First-principles data

crystal	space group	case	method	remark	result	measured
Ga₅NPAs₃	Imm2	-	HSE06	-	calculated smallest direct gap 0.837 eV	-
AlSiP	P3m1	-	B3LYP	-	calculated smallest direct gap 3.402 eV	-
ordered Fe₂Si₁.₅Ge₁.₅	C222	uniaxial strain ∥ [001]: +1.5%	TASK	-	calculated smallest direct gap 0.411 eV	-
AgGaSe₂O₈	C2/m	at the lattice parameters of AgInSe₂O₈	WC	-	calculated smallest direct gap 1.329 eV	-
HCdOF	Pnma	-	DD-RSH-CAM	-	calculated smallest direct gap 6.368 eV	-
Na4BeAs2	R-3m	-	vdW-DF3-opt1	-	calculated smallest direct gap 0.755 eV	-
arsenic(III) chloride (AsCl₃)	R3̄	P = 2 GPa	GW (G₀W₀@PBE)	-	calculated smallest direct gap 5.693 eV	-
hafnium triselenide (HfSe₃)	P2₁/m	-1.5% equibiaxial strain in (001), other strain components zero	HISS	-	calculated smallest direct gap 1.396 eV	-
Ruddlesden-Popper barium orthostannate	-	+1.6% equibiaxial strain in (001), other strain components zero	DD-RSH-CAM	-	calculated smallest direct gap 5.821 eV	-
SbSe₂	C2/m	-	evGW0@PBEsol	-	calculated smallest direct gap 1.329 eV	-
Be2ZnHgS4	P-42m	+1% biaxial strain in the (001) plane	N12-SX	-	calculated smallest direct gap 3.053 eV; energy relative to the unstrained cell 1.053 meV/atom; mean in-plane stress, positive in tension 1.101 GPa	-
ordered Cu₂ZnSi₀.₅Ge₀.₅S₄	Pm	at the lattice parameters of Cu₄Cd₂SiGeS₈	BEEF-vdW	-	calculated smallest direct gap 0.712 eV	-
hexagonal GeSb4Te7	P-3m1	+2.25% shear strain between [11-20] and [1-100]	B1WC	doubtful	calculated smallest direct gap 0.721 eV	-
K₂SnSe₃	P1̄	-1.5% (001) biaxial strain	RS-DDH	-	calculated smallest direct gap 3.221 eV	-
pyrochlore scandium disilicate	-	-	HSE06	-	calculated smallest direct gap 5.700 eV	-
SrCaS4	C2/m	-	GW (G₀W₀@r²SCAN)	-	calculated smallest direct gap 2.369 eV	-
BaSr2Mg2O5	C2/m	-	HSE06	-	calculated smallest direct gap 4.776 eV; hole mass (harmonic mean over directions) 0.984 m_e	-
rock-salt RbF	Fm-3m	+1% uniaxial strain along [001]	WC	-	calculated smallest direct gap 5.815 eV	unstrained RbF (rock salt, Fm-3m): band gap 10.3 eV (mostly low-temperature values)
ordered Ge₀.₆₂₅Si₀.₃₇₅	P4̄3m	-	LDA	-	calculated smallest direct gap 0.513 eV	-
Tl₂HgSiSe₄	I4̄2m	+3% equibiaxial strain in (100), other strain components zero	TASK	-	calculated smallest direct gap 2.195 eV	-
InSiS₃	P3̄1m	two-dimensional crystal, 3 monolayers	rev-vdW-DF2	-	calculated smallest direct gap 1.718 eV	-
KTlTeSe₄	Cm	+2.4% (001) biaxial strain	r²SCAN	-	calculated smallest direct gap 1.149 eV	-
InAl4Sb4As	R3m	-	r²SCANh	-	calculated smallest direct gap 0.681 eV	-
Zn2SSe	I-42d	-	PBEsol	-	calculated smallest direct gap 1.621 eV	-
2H-CuGaO2	P63/mmc	-	HISS	-	calculated smallest direct gap 4.470 eV	CuGaO2 (Pna21): band gap 1.47 eV (powder, diffuse reflectance absorption edge)
Ti2CN4	P-3m1	on the lattice of Hf2CN4	GLLB-SC	-	calculated smallest direct gap 2.449 eV	-
HfSiC₂	P6₃mc	-	GW (G₀W₀@PBEsol)	-	calculated smallest direct gap 1.487 eV	-
Y₃Si₅N₉O	Pbcm	-	B3PW91	-	calculated smallest direct gap 4.698 eV	-
AlSb	F-43m	+1.6% biaxial strain in the (110) plane	PBEsol	-	calculated smallest direct gap 1.134 eV	unstrained AlSb (F-43m): smallest direct gap 2.27 eV (300 K)
Na4CdAs2	R-3m	(11-20) surface, 12.8 Å film	HSE06	-	calculated smallest direct gap 0.883 eV	-
solid hydrogen peroxide (HO)	-	+1.6% (110) biaxial strain	DD-r²SCANH	-	calculated smallest direct gap 10.58 eV	-
ZrSeHI	-	two-dimensional crystal, bilayer, parallel stacking, Se over Zr	rev-vdW-DF2	-	calculated smallest direct gap 0.420 eV	-